First-principles data

When holes in LaP3O9 (C2221) is calculated with r²SCAN with spin–orbit coupling, the maximum PF/τ at room temperature is 15 ×10¹⁰ W/(m K² s), the maximum PF/τ at 600 K is 19 ×10¹⁰ W/(m K² s) and the maximum PF/τ at 900 K is 18 ×10¹⁰ W/(m K² s).
When Eu2LaNSn (P4/mmm, tetragonal) is calculated with r²SCAN+rVV10, the Eu quadrupolar coupling constant CQ (absolute value) is 743 MHz, the highest zero-field quadrupole resonance frequency of the Eu nuclei is 223 MHz, the electric field gradient Vzz at Sn is -0.72 ×10²¹ V/m², the asymmetry parameter of the electric field gradient at Sn is 0.00, the electric field gradient Vzz at N is -1.24 ×10²¹ V/m² and the asymmetry parameter of the electric field gradient at N is 0.00.
We ran r²SCAN+D3(BJ) on Ga_Cd (site 3 of 3) in Cd6MgTe7 (Cm, monoclinic) (1 out of 12) (remark: doubtful: it includes the strain energy of another functional's geometry) and found that its substitution energy E_sub is 1.2 eV.
When CdMgO4Pb (Imma, orthorhombic) is calculated with r2SCAN meta-GGA, the avg. Bader vol. (Pb) is 13.8 Å3, the avg. Bader vol. (Mg) is 4.8 Å3, the avg. Bader vol. (Cd) is 17.5 Å3 and the avg. Bader vol. (O) is 14.5 Å3.
When Pt substituting for Mg in MgAl2O4 spinel (Fd-3m) (1 in 8) is calculated with TASK, the total spin magnetic moment of the cell is 1.994 Bohr magnetons and the maximum spin magnetic moment on a single atom is 1.367 Bohr magnetons.
When BiAlRuO6 (P42nm) (at 300 K) is calculated with r2SCAN meta-GGA, the heat-carrier mean free path (median) is 81 nm, the median group velocity vg of the heat carriers is 3.3 km s⁻¹ and the τ_median of heat-conducting phonons is 21 ps.
We ran HSE06+D3 on Hf2SnSe6 (P-3m1) (+1% biaxial strain in the (0001) plane) and found that its min. optical phonon freq. at Γ (imag. as negative) is 14.33 cm^-1.
We ran HSE06 hybrid DFT on neutral Ge_Se (site 1 of 3) in Ge6SSe3Te2 (P1, triclinic) (36-atom cell, chemical potentials of the pure elements) (remark: doubtful: it includes the strain energy of another functional's geometry) and found that its formation energy is 1.5 eV.
We ran r²SCAN+rVV10 on Ba3NpS6 (R-3c, rhombohedral) and found that its n(Ba 5p) per atom summed over filled states is 6.0, its VBM-referenced center of mass of the occupied Ba 5p partial DOS is -11.98 eV, its n(Np 6d) per atom summed over filled states is 2.9, its n(Np 5f) per atom summed over filled states is 3.9, its VBM-referenced center of mass of the occupied Np 5f partial DOS is -1.17 eV and its n(S 3p) per atom summed over filled states is 4.8.
When Cl8Fe3Na2 (R-3, rhombohedral) is calculated with r²SCAN+U, the avg. Bader vol. (Na) is 9.7 Å3, the avg. Bader vol. (Fe) is 11.0 Å3 and the avg. Bader vol. (Cl) is 30.0 Å3.
When C6H18AsO6P3S6 (P-1, triclinic) is calculated with r²SCAN+rVV10, the avg. Bader vol. (C) is 9.3 Å3, the avg. Bader vol. (H) is 6.8 Å3, the avg. Bader vol. (As) is 16.4 Å3, the avg. Bader vol. (P) is 6.0 Å3, the avg. Bader vol. (O) is 14.4 Å3 and the avg. Bader vol. (S) is 31.5 Å3.
We ran r²SCAN+rVV10 on GeSnTe2 (Pm, monoclinic) (T = 300 K) and found that its phonon thermal conductivity along the a axis is 2.2 W/m·K, its lattice thermal conductivity along the b axis is 2.9 W/m·K and its c-axis lattice thermal conductivity is 2.2 W/m·K.
We ran r²SCAN+U+rVV10 on Br8Mn2Tl3 (C2/m, monoclinic) and found that its Mn atomic magnetic moment μ(Mn) is 4.26 Bohr magnetons.
When La on Hf's site next to La on Zr's site in HfZrO4 (Pc) (an ordered alloy) is calculated with HSE06 hybrid DFT (remark: the host may rearrange around La_Hf–La_Zr(+2); the host may rearrange around La_Hf(+1); the host may rearrange around La_Zr(+1)), the pairing energy (La_Hf[+1] + La_Zr[+1] → (La_Hf-La_Zr)[+2], energy cost of separating the pair) is 0.83 eV.
We ran r2SCAN meta-GGA on Ga8MgZn2 (C2/m, monoclinic) (remark: metallic, and in good metals electrons carry most of the heat) and found that its K/μ is 6.87, its speed of longitudinal sound waves is 3.23 km s⁻¹, its vt is 1.13 km s⁻¹, its average sound velocity is 1.28 km s⁻¹, its Debye temperature (ΘD) is 147 K and its minimum lattice contribution to the thermal conductivity is 0.46 W/m·K.
We ran r²SCAN with HSE06 band edges on Li vacancy in Li4Ca2MgSi2N6 (C2/m) (in the growth that favours it most) (remark: further charges may be stable) and found that its formation energy with the Fermi level at midgap is 0.48 eV.
We ran r²SCAN+U shifted to the HSE06 gap on AgCl6MgV (P-31c, trigonal) and found that its calculated absorption threshold measured from the band-gap energy is 0.12 eV, its direct optical absorption onset E_onset at 10 μm⁻¹ is 4.25 eV, its optical absorption coefficient for vertical transitions at a wavelength of 589 nm is 0.00 per μm and its ideal solar conversion efficiency of a 0.5 micron thick PV cell without phonon-assisted absorption is 6.3 %.
As measured, ThPb (I41/amd) has a volume of 29.15 Å³/atom (diffraction). We ran r2SCAN meta-GGA on ThPb (I41/amd) and found that its mean atomic volume is 31 A^3/atom.
When AuC2SSc4 (P-6m2, hexagonal) is calculated with r2SCAN meta-GGA, the unscreened Drude plasma energy is 2.44 eV, the minimum Drude plasma frequency over polarization directions is 1.00 eV, the ħω of the lowest plasmon is 10.03 eV, the absorptance averaged over the solar spectrum in the opaque limit is 58 %, the visible light transmittance of a 10 nm film is 22 % and the hyperbolic spectral bandwidth Δ(ħω) is 0.00 eV.
In experiments on SrBi2Ta2O9 (Cmc21), the static permittivity is 180 (ceramic). When SrBi2Ta2O9 (Cmc21) is calculated with r²SCAN and r²SCAN+rVV10, the static dielectric constant ε0 is 34.
We ran rSCAN on A15 Nb3Al (Pm-3n) and found that its density of states within about 0.4 eV of the Fermi energy is 1.223 states/eV per atom.
We ran HSE06 hybrid DFT on AlAsGaInP2 (C2, monoclinic) and found that its mean atomic volume is 23 A^3/atom.
When Al29.1Mg13.7O57.3 glass is calculated with r²SCAN+rVV10 (remark: a learned potential made the glass), the density is 3.06 g/cm³.
When Co4Ti5V (P4/mmm, tetragonal) is calculated with r2SCAN meta-GGA, the bulk modulus is 146 GPa.
We ran r²SCAN with HSE06 band edges on Sb_Ge in As3Ge2PZn2 (C2, monoclinic) and found that its ZPL (h⁺ capture at q = 0) is 1.13 eV, its reorganization energy for hole capture by the q = 0 defect is 0.19 eV, its ⟨ħω⟩ (h⁺ capture, initial q = 0) is 26 meV, its lower limit of the Huang-Rhys parameter for hole capture at q = 0 is 7.4, its classical NMP hole-capture barrier (initial charge state 0) is 1.16 eV and its PL peak position for radiative hole capture by the 0 charge state is 0.94 eV.
When OSc3Sn (Pm-3m, cubic) is calculated with r2SCAN meta-GGA, the single-crystal elastic constant C11 is 136 GPa, the single-crystal elastic constant C12 is 94.1 GPa and the single-crystal elastic constant C44 is 44.7 GPa.
We ran r2SCAN meta-GGA on B2TaW (C2/m, monoclinic) and found that its magnetic moment is 0.0 μB/atom.
Experimentally, BrCa5O12P3 (P63/m) has a refractive index of 1.694 (apatite, at 589 nm, along c). We ran HSE06 hybrid DFT on calcium bromapatite (BrCa5O12P3) and found that its ε∞ is 2.85, its index of refraction is 1.69, its double refraction is 0.015, its electronic zero-frequency reflectivity R(0) is 0.066 and its electronic polarizability is 25.4 Å³ per formula unit.
We ran r²SCAN+rVV10 on the L21 Co2FeAl(111)/orthorhombic BeSiN2(010) interface and found that its shortest distance across the interface is 1.83 angstrom and its interface dipole potential step ΔV is -0.649 eV.
When AsCa2Pd2 (Immm, orthorhombic) is calculated with r2SCAN meta-GGA, the single-crystal elastic constant C44 is 16.5 GPa, the single-crystal elastic constant C55 is 13.0 GPa and the single-crystal elastic constant C66 is 51.1 GPa.
When CuLaNiP2 (I-4m2, tetragonal) is calculated with r2SCAN meta-GGA, the 450 nm reflectance is 43 %, the 550 nm reflectance is 40 %, the 633 nm reflectance is 45 % and the 650 nm reflectance is 47 %.
We ran r²SCAN with HSE06 band edges on Se_As in AsB2P (P-4m2, tetragonal) (under the most favorable growth conditions for the defect) (remark: further charges may be stable) and found that its formation energy with the Fermi level at midgap is 1.39 eV.